tetragonal platinum monosulfide by LAK => computed band gap 1.01 eV; vs measured: band gap 0.64 eV (thermal gap)
rock-salt barium sulphide, +0.75% isotropic strain within the (111) plane by r2SCAN => computed band gap 2.57 eV; vs measured: unstrained BaS (Fm-3m): band gap 3.88 eV
Al4GaInB2P8 in Pm by HSE06@PBE => computed band gap 1.44 eV
pyrochlore lutetium pyrogermanate by HSE06 => computed band gap 5.29 eV
LaKGeS4 in P21 by HSE06 => computed band gap 3.35 eV; vs measured: band gap 3.4 eV (monoclinic)
CaLiP in P-62m, (10-10) face, film 6.0 angstroms in thickness by HSE06@PBE => computed band gap 1.29 eV
ZrFe2Si2 in I4/mmm by r²SCAN+rVV10 => computed band gap 0.00 eV
diarsenic trioxide in P21 by HSE06 => computed band gap 4.63 eV; vs measured: As2O3 (phase not stated): band gap 4.0 eV
In6LuP7S28 in I-4 by HSE06 => computed band gap 3.11 eV
B3 aluminium phosphide, at p = 1 GPa by GW (G0W0@PBEsol) => computed band gap 2.26 eV; vs measured: AlP (F-43m) at ambient pressure: band gap 2.5 eV
GaInCdTe4 in I-4 by HSE06 => computed band gap 1.81 eV
TlInBr2 in Fm-3m by r²SCAN+rVV10 => computed band gap 1.62 eV